{"formula": "Ti3Pd5", "sg": "#123", "case": "uniaxially strained by +2.4% along [100]", "xc": "HSE03", "cell volume per atom [A^3/atom]": 15}
{"formula": "Fe4Mo2O9", "sg": "#2", "xc": "r2SCAN+U", "cell volume per atom [A^3/atom]": 11}
{"formula": "PdSnTe4", "sg": "#10", "xc": "r2SCAN+rVV10", "cell volume per atom [A^3/atom]": 27}
{"formula": "TaNi4Ir", "sg": "#216", "xc": "r2SCAN meta-GGA", "cell volume per atom [A^3/atom]": 12}
{"formula": "face-centered cubic platinum", "case": "uniaxially strained by +1% along [001]", "xc": "DFT (PBEsol)", "cell volume per atom [A^3/atom]": 15, "measured": "unstrained Pt (Fm-3m): volume 15.09 Å³/atom (diffraction)"}
{"formula": "CuTaPS5", "sg": "P-1", "xc": "r2SCAN+rVV10", "cell volume per atom [A^3/atom]": 21}
{"formula": "MnPt2Al", "sg": "#65", "case": "(010) in-plane biaxial strain of +2%", "xc": "DFT (PBEsol)", "remark": "not the ground state", "cell volume per atom [A^3/atom]": 14}
{"formula": "TbInZrS5", "sg": "#62", "xc": "r2SCAN+rVV10", "cell volume per atom [A^3/atom]": 22}
{"formula": "Pt3Au", "sg": "Cmmm", "xc": "DFT-LDA", "cell volume per atom [A^3/atom]": 15}
{"formula": "Sc7CrW12O48", "sg": "P1", "xc": "r2SCAN meta-GGA", "cell volume per atom [A^3/atom]": 18}
{"formula": "YSbI6", "sg": "#5", "xc": "r2SCAN+rVV10", "cell volume per atom [A^3/atom]": 42}
{"formula": "CaBi2HfO6", "sg": "#146", "case": "under 6 GPa pressure", "xc": "DFT (PBEsol)", "cell volume per atom [A^3/atom]": 14}
{"formula": "TiIr2Ga", "sg": "#123", "xc": "BEEF-vdW", "cell volume per atom [A^3/atom]": 15}
{"formula": "TiTa2Si2", "sg": "P4/mbm", "xc": "r2SCAN meta-GGA", "cell volume per atom [A^3/atom]": 15}
{"formula": "GaAl2As2Sb", "sg": "#8", "xc": "PET-OMat-S (machine-learned potential)", "cell volume per atom [A^3/atom]": 26}
{"formula": "Ni7B", "sg": "R-3", "xc": "r2SCAN meta-GGA", "cell volume per atom [A^3/atom]": 10}
{"formula": "U2Co3Si5", "sg": "Ibam", "xc": "r2SCAN meta-GGA", "cell volume per atom [A^3/atom]": 15}
{"formula": "Ag2GaSnTe4", "sg": "#42", "xc": "r2SCAN+rVV10", "cell volume per atom [A^3/atom]": 32}
{"formula": "K3DyF6", "sg": "#162", "xc": "r2SCAN meta-GGA", "cell volume per atom [A^3/atom]": 25}
{"formula": "ordered RuAl0.75In2.25", "sg": "#1", "case": "(001) in-plane biaxial strain of -1.2%", "xc": "r2SCAN+D3(BJ)-ATM", "cell volume per atom [A^3/atom]": 20}
{"formula": "HfTaW4", "sg": "#216", "xc": "r2SCAN meta-GGA", "cell volume per atom [A^3/atom]": 18}
{"formula": "LaCuOTe", "sg": "P4/nmm", "xc": "PBE0", "cell volume per atom [A^3/atom]": 21}
{"formula": "BaPb2Br5Cl", "sg": "Cm", "xc": "DFT (PBEsol)", "cell volume per atom [A^3/atom]": 35}
{"formula": "Y2Bi4O8Te", "sg": "#139", "xc": "r2SCAN+rVV10", "cell volume per atom [A^3/atom]": 19}